Computed values

K2TlSc3F12 in R-3m by r²SCAN shifted to the HSE06 gap → refractive index at 589 nm (across c) 1.48, refractive index at 589 nm (along c) 1.53
Ruddlesden–Popper Sr$_3$Ti$_2$O$_7$ in No. 139 by B3LYP → volume 13 Å³/atom [experimental value: volume 12.92 Å³/atom (diffraction)]
NiIn$_2$SnO$_6$ in No. 146 by r²SCAN+U → energy above hull 39 meV/atom, density 7.03 g/cm³, formation energy with spin-orbit coupling -1.764 eV/atom
Sc$_4$V$_2$Ge$_3$C$_3$ in No. 15 by DFT-r2SCAN → states at the Fermi level 0.44 per eV per atom